Simulation summary

Formula  Symmetry  System  Method  Remark  Result  experiment
rhombohedral B6 Sc2 Zn1  R-3m  -  r²SCAN  -  magnetization M 0.00 μB per atom  -
MgCr3(SO4)6  R3  -  r²SCAN+U  -  ratio of bulk modulus to shear modulus 1.45; compressional wave velocity 6.18 km/s; shear sound velocity 3.71 km/s; mean acoustic wave velocity 4.10 km/s; T_Debye 526 K; minimum lattice thermal conductivity 1.4 W/(m·K)  -
triclinic In2 S3 Si1  P-1  -  r²SCAN and r²SCAN+rVV10  -  ε(0) 26.8  -
monoclinic Co2 Pd2 Pt3  C2/m  -  r²SCAN  -  bulk modulus B_0 216 GPa  -
tetragonal Co2 Nd1 Si2  I4/mmm  -  r²SCAN  -  interband imaginary permittivity ε″ at 3 eV 11; interband imaginary permittivity ε″ at 5 eV 7.8  -
ScCrTeO6  P-31c  -  r²SCAN + spin-orbit coupling  -  magnetic anisotropy constant K 0.095 MJ/m³; E_MCA 0.060 meV per magnetic atom  -
TaW2Mo  Immm  (011) surface, ending in Mo over W  r²SCAN  -  work function Φ 3.78 eV  -
orthorhombic Cu1 Hf1 Si1  Pnma  -  r²SCAN  -  calculated band gap 0.00 eV  -
orthorhombic Ca1 In4 Y1  Pmmm  -  r²SCAN  -  interband imaginary permittivity ε″ at 0.5 eV 74; interband imaginary permittivity ε″ at 0.75 eV 43; interband imaginary permittivity ε″ at 1 eV 25; interband imaginary permittivity ε″ at 1.25 eV 23; interband imaginary permittivity ε″ at 1.5 eV 22; interband imaginary permittivity ε″ at 2 eV 27  -
monoclinic Al1 Ce1 Rb1 S4  P21/m  -  r²SCAN+rVV10  -  S 3p PDOS per atom integrated over occupied states 4.7; sulfur 3p band centre (filled states only, valence band top at zero) -2.00 eV  -
hexagonal AlB2 (aluminum diboride)  P6/mmm  -  HSE  without LO-TO splitting  highest phonon wavenumber at q = 0 (without LO–TO splitting) 1014 cm⁻¹  highest zone-centre phonon = 980 cm⁻¹ (hexagonal AlB2-type, Raman scattering)
amorphous Al56Y25Sc10Si9 oxide  -  -  r²SCAN  a learned potential made the glass  energy of formation (E_form) -3.336 eV per atom  -
monoclinic Fe1 O6 Si2  C2/c  -  r²SCAN+U+rVV10  -  ratio of bulk modulus to shear modulus 1.38; compressional wave velocity 5.46 km/s; shear sound velocity 3.31 km/s; mean acoustic wave velocity 3.66 km/s; T_Debye 478 K; minimum lattice thermal conductivity 1.3 W/(m·K)  -
rhombohedral La6 O12 Sn1  R-3  neutral La monovacancy, 38-atom host supercell  r²SCAN  -  DOS near E_F (about ±0.4 eV) 1.033 states/eV per atom  -
o-MgB12C2  -  electron carriers  r²SCAN + spin-orbit coupling  -  Seebeck coefficient S at T = 900 K and doping concentration 1e+18 cm⁻³ -697 μV K⁻¹; Seebeck coefficient S at T = 900 K and doping concentration 1e+19 cm⁻³ -499 μV K⁻¹; Seebeck coefficient S at T = 900 K and doping concentration 1e+20 cm⁻³ -302 μV K⁻¹; Seebeck coefficient S at T = 900 K and doping concentration 1e+21 cm⁻³ -119 μV K⁻¹  -
tetragonal Cu2 Nd2 O2 S1 Se1  P4mm  -  r²SCAN  -  ΔE_f -2.16 eV per atom  -
orthorhombic Y2WO6 (yttrium oxytungstate)  P212121  -  HSE  -  high-frequency relative permittivity 4.04; refractive index 2.01; refractive index anisotropy (Δn) 0.007; reflectivity below the band gap 0.112; electronic dipole polarizability 14.0 Å³ per formula unit  -
rhombohedral Al3 Cr1 Mg2 S8  R-3m  -  r²SCAN  -  phonon cutoff frequency 464 cm⁻¹; frequency of the uppermost LO branch as q → 0 460 cm⁻¹; phonon band centre 267 cm⁻¹; T_D derived from the average phonon frequency 512 K; largest frequency gap in the phonon band structure 0 cm⁻¹; zero-point energy 49.6 meV/atom  -
Sr2CaMoO6  P21/c  -  r²SCAN  -  ΔE_f -2.93 eV per atom  -
LaYPtZn  Amm2  -  GGA-PBEsol  -  electron-phonon resistivity at 300 K 59.8 μΩ·cm  -
α-aluminum oxide  R-3c  pair made of substitutional C on the Al site and substitutional Ga on the Al site  HSE  -  binding energy E_b for Fermi level at the valence band maximum (positive if bound) 0.05 eV; binding energy E_b for Fermi level in the middle of the gap (positive if bound) 0.17 eV; binding energy E_b for neutral defects (positive if bound) 0.15 eV  -
tetragonal AgAlSe2 (silver aluminium selenide)  P-4m2  -  GGA-PBEsol  -  ΔE_f -0.54 eV per atom  -
cubic Al1 Cu3 Te4  P-43m  -  r²SCAN  -  η_Q(Te) 0.00  -
thortveitite-type indium disilicate  -  substitutional Bi on the In site, on 1 of 6 sublattice sites  HSE  -  substitutional energy 1.39 eV  -